formula	unit cell volume (measured) [Å³]
GaPt3 (γ1', SiU3 type, I4/mcm, 16 atoms per cell)	235.6
HgPd2Se3 (P-3m1, Z = 2, powder diffraction)	244.5
TbNiAl (P-62m, Z = 3, polycrystal, powder X-ray diffraction)	164.6
NH5ZnC3O2S (P212121, 52 atoms per cell, 150 K, diffraction)	500.6